Simulation summary

* tetragonal WGeSi (P4/nmm, no. 129), element: Ge: a learned potential, harmonic, at constant volume, on a structure that the potential relaxed and DFT didn't harmonic heat capacity at 298 K by a learned potential 67.2 J/(mol K)
* cubic perovskite barium ruthenate (BaRuO3) (Pm-3m, no. 221), double counting: following, kelvin: 600: PBEsol+DMFT at 600 K magnetic ions' share of the states at the poorer edge of the gap by DMFT, taken as 0 if there is no gap or a wide band sets it 0.0 %, electronic heat capacity coefficient by DMFT 37.0 mJ/(mol K²)
* tetragonal ZrNi₂Si₂ (I4/mmm, no. 139): PET-OMAD-S (machine-learned potential) lowest optical phonon at the zone centre (negative if imaginary) 164.7 cm⁻¹, mean linear thermal expansion coefficient at 300 K 9.395 10⁻⁶/K, mean Grüneisen parameter at 300 K 1.727, heat capacity at constant pressure at 300 K 110.60 J/(mol K), entropy at 298.15 K 127.15 J/(mol K)
* CaYO2(NO2) (Cmm2): PBEsol, quasi-harmonic to first order, at constant pressure, with the electrons' part, if any heat capacity at constant pressure at 300 K by PBEsol 135.1 J/(mol K)
* monoclinic Cu₃Ge₄As₇ (C2, no. 5): PBEsol, quasi-harmonic to first order, at constant pressure, with the electrons' part, if any heat capacity at constant pressure at 300 K by PBEsol 332 J/(mol K)
* monoclinic Nb₂Mo₂O₁₁ (C2/m, no. 12): a learned potential, harmonic, at constant volume, on a structure that the potential relaxed and DFT didn't harmonic heat capacity at 298 K by a learned potential 272 J/(mol K)
* cubic RhSb₃ (rhodium triantimonide) (Im-3, no. 204): PBEsol, quasi-harmonic to first order, at constant pressure, with the electrons' part, if any heat capacity at constant pressure at 300 K by PBEsol 96.0 J/(mol K)
* hexagonal BaPtC₃ (P6/mmm, no. 191): r²SCAN, harmonic, at constant volume harmonic heat capacity at 298 K by r2SCAN 76.5 J/(mol K)
* hexagonal diamond tin (Sn): DFT-PBEsol lowest optical phonon at the zone centre (negative if imaginary) 24.88 cm⁻¹, mean linear thermal expansion coefficient at 300 K 4.625 10⁻⁶/K, thermal expansion coefficient across the c axis at 300 K 4.117 10⁻⁶/K, thermal expansion coefficient along the c axis at 300 K 5.639 10⁻⁶/K, mean Grüneisen parameter at 300 K 0.509, heat capacity at constant pressure at 300 K 24.24 J/(mol K); vs experimental value: Sn (I41/amd): linear thermal expansion coefficient 20.5 10⁻⁶/K (293 K, selected literature value), linear thermal expansion coefficient 15.4 10⁻⁶/K (in the basal plane, 293 K), Grüneisen parameter 2.1; Sn (white tin (tetragonal), I41/amd): heat capacity 6.46 cal/(mol K) (293 K); Sn (β, I41/amd): linear thermal expansion coefficient 30.5 10⁻⁶/K (single crystal, along c, 293 K)
* ScGa3O3N2 (P63/mmc), temperature: 300: PET-MAD, anharmonic (SCPH), at 300 K, on a structure that the potential relaxed and DFT didn't volume at 300 K by SCPH in a learned potential 11.37 Å³ per atom, vibrational entropy at 300 K by SCPH in a learned potential 152.1 J/(mol K)
* hexagonal DyGa₂ (P6/mmm, no. 191): r²SCAN, quasi-harmonic to first order, at constant pressure, with the electrons' part, if any heat capacity at constant pressure at 300 K by r2SCAN 73.5 J/(mol K)
* hexagonal LiDyS₂ (P6₃mc, no. 186): PBEsol, harmonic ratio of the lowest phonon gap's upper edge to its lower (1 if there is no gap) by PBEsol 1, zero-point energy by PBEsol 36.1 meV per atom, vibrational entropy at 298 K by PBEsol 120.8 J/(mol K)
* trigonal SrGaSiH (P3m1, no. 156): PET-OMAD-S (machine-learned potential) lowest optical phonon at the zone centre (negative if imaginary) 127.7 cm⁻¹, mean linear thermal expansion coefficient at 300 K 17.73 10⁻⁶/K, thermal expansion coefficient across the c axis at 300 K 6.311 10⁻⁶/K, thermal expansion coefficient along the c axis at 300 K 40.58 10⁻⁶/K, mean Grüneisen parameter at 300 K 1.484, heat capacity at constant pressure at 300 K 77.20 J/(mol K)
* sperrylite (platinum diarsenide) (PtAs2): DFT-PBEsol lowest optical phonon at the zone centre (negative if imaginary) 100.8 cm⁻¹, mean linear thermal expansion coefficient at 300 K 6.587 10⁻⁶/K, mean Grüneisen parameter at 300 K 1.452, heat capacity at constant pressure at 300 K 69.84 J/(mol K), entropy at 298.15 K 88.98 J/(mol K)
* AuCu3-type ScIn3 (Pm-3m): DFT-PBEsol lowest optical phonon at the zone centre (negative if imaginary) 90.37 cm⁻¹, mean linear thermal expansion coefficient at 300 K 19.00 10⁻⁶/K, mean Grüneisen parameter at 300 K 2.030, heat capacity at constant pressure at 300 K 101.68 J/(mol K), entropy at 298.15 K 169.84 J/(mol K)
* D022 niobium trialuminide (NbAl3) (I4/mmm, no. 139): DFT-PBEsol entropy at 298.15 K 89.28 J/(mol K)
* monoclinic ScMoO₄ (C2/m, no. 12): a learned potential, harmonic, on a structure that the potential relaxed and DFT didn't ratio of the lowest phonon gap's upper edge to its lower (1 if there is no gap) by a learned potential 1, zero-point energy by a learned potential 72.6 meV per atom, vibrational entropy at 298 K by a learned potential 100.8 J/(mol K)
* trigonal PdTe₂ (palladium ditelluride) (P-3m1, no. 164), pressure: 1 GPa: DFT-PBEsol lowest optical phonon at the zone centre (negative if imaginary) 82.37 cm⁻¹, mean linear thermal expansion coefficient at 300 K 11.34 10⁻⁶/K, mean Grüneisen parameter at 300 K 1.466, heat capacity at constant pressure at 300 K 74.58 J/(mol K), entropy at 298.15 K 123.51 J/(mol K); vs experimental value: PdTe2 (Cd(OH)2 (C6) type, P-3m1) at ambient pressure: linear thermal expansion coefficient 30 10⁻⁶/K (along c, 293 to 557 K, high-temperature X-ray diffraction); PdTe2 (P-3m1) at ambient pressure: heat capacity 18.31 cal/(mol K) (298 K); PdTe2 (merenskyite, P-3m1) at ambient pressure: standard entropy 126.6 J/(mol K) (298.15 K)
* Tm4RuHg2Tl (P4/mmm): PBEsol, quasi-harmonic to first order, at constant pressure, with the electrons' part, if any heat capacity at constant pressure at 300 K by PBEsol 204.8 J/(mol K)
* trigonal YScN₂ (P3m1, no. 156): DFT-PBEsol heat capacity at constant pressure at 300 K 78.72 J/(mol K), entropy at 298.15 K 74.40 J/(mol K), long-wavelength refractive index (mean over directions) 2.690
* cubic Sc₃BTl (Pm-3m, no. 221): PET-OMAD-S (machine-learned potential) lowest optical phonon at the zone centre (negative if imaginary) 89.52 cm⁻¹, mean linear thermal expansion coefficient at 300 K 8.925 10⁻⁶/K, mean Grüneisen parameter at 300 K 1.057, heat capacity at constant pressure at 300 K 113.15 J/(mol K), entropy at 298.15 K 165.55 J/(mol K)
* B1 strontium selenide (SrSe): PET-OMAD-S (machine-learned potential) mean linear thermal expansion coefficient at 300 K 18.04 10⁻⁶/K, mean Grüneisen parameter at 300 K 1.671, heat capacity at constant pressure at 300 K 49.86 J/(mol K), entropy at 298.15 K 82.16 J/(mol K)
* tetragonal KTlBr₂ (P4/mmm, no. 123), element: Tl: PBEsol, harmonic ratio of the lowest phonon gap's upper edge to its lower (1 if there is no gap) by PBEsol 1, zero-point energy by PBEsol 12.8 meV per atom, vibrational entropy at 298 K by PBEsol 221.2 J/(mol K), harmonic heat capacity at 298 K by PBEsol 98.8 J/(mol K), mean frequency of Tl's vibrations by PBEsol 37 cm⁻¹, root-mean-square displacement of Tl along one axis at 298 K by PBEsol 0.208 Å
* tarbuttite (zinc hydroxyphosphate) (Zn2(PO4)(OH)): r²SCAN, harmonic, at constant volume harmonic heat capacity at 298 K by r2SCAN 145.8 J/(mol K)
* orthorhombic CsKU₂Si₄O₁₄ (Amm2, no. 38): PET-OMat, harmonic (on a structure that the potential relaxed and DFT didn't) ratio of the lowest phonon gap's upper edge to its lower (1 if there is no gap) by a learned potential 1.03, zero-point energy by a learned potential 74.6 meV per atom, vibrational entropy at 298 K by a learned potential 475 J/(mol K), harmonic heat capacity at 298 K by a learned potential 398 J/(mol K)
* AlB2-type hafnium diboride (HfB2): PET-OMAD-S (machine-learned potential) mean linear thermal expansion coefficient at 300 K 4.854 10⁻⁶/K, mean Grüneisen parameter at 300 K 1.145, heat capacity at constant pressure at 300 K 50.61 J/(mol K), entropy at 298.15 K 45.69 J/(mol K); vs experimental value: linear thermal expansion coefficient 5.5 10⁻⁶/K (ceramic, mean up to the stated temperature), heat capacity 49.45 J/(mol K) (298 K), standard entropy 10.2 cal/(mol K) (298 K)
* hexagonal La₈Ni₄Al₄I₃ (P-6m2, no. 187): PBEsol, quasi-harmonic to first order, at constant pressure heat capacity at constant pressure at 300 K by PBEsol 471 J/(mol K)
* rock salt titanium nitride (TiN): DFT-PBEsol mean linear thermal expansion coefficient at 300 K 6.540 10⁻⁶/K, mean Grüneisen parameter at 300 K 1.790, heat capacity at constant pressure at 300 K 37.24 J/(mol K), entropy at 298.15 K 29.40 J/(mol K); vs experimental value: linear thermal expansion coefficient 9.5 10⁻⁶/K (sodium chloride structure), heat capacity 8.86 cal/(mol K) (298.15 K, low-temperature calorimetry), standard entropy 7.24 cal/(mol K) (NaCl type, 298 K)
* WC-type molybdenum phosphide (MoP), pressure: 8 GPa: DFT-PBEsol lowest optical phonon at the zone centre (negative if imaginary) 429.2 cm⁻¹, mean linear thermal expansion coefficient at 300 K 4.381 10⁻⁶/K, thermal expansion coefficient across the c axis at 300 K 4.298 10⁻⁶/K, thermal expansion coefficient along the c axis at 300 K 4.546 10⁻⁶/K, mean Grüneisen parameter at 300 K 1.391, heat capacity at constant pressure at 300 K 41.94 J/(mol K)
* Ni2Si (P-62m): r²SCAN, harmonic, at constant volume harmonic heat capacity at 298 K by r2SCAN 66.0 J/(mol K); vs experimental value: Ni2Si (Pnma): heat capacity 16.8 cal/(mol K) (293 K)
* NaGaO2 (I-42d): r²SCAN, harmonic ratio of the lowest phonon gap's upper edge to its lower (1 if there is no gap) by r2SCAN 1.18, zero-point energy by r2SCAN 62.5 meV per atom, vibrational entropy at 298 K by r2SCAN 86.0 J/(mol K)
* hexagonal KCdAs (P6₃/mmc, no. 194), element: K: r²SCAN, harmonic, at constant volume harmonic heat capacity at 298 K by r2SCAN 72.6 J/(mol K)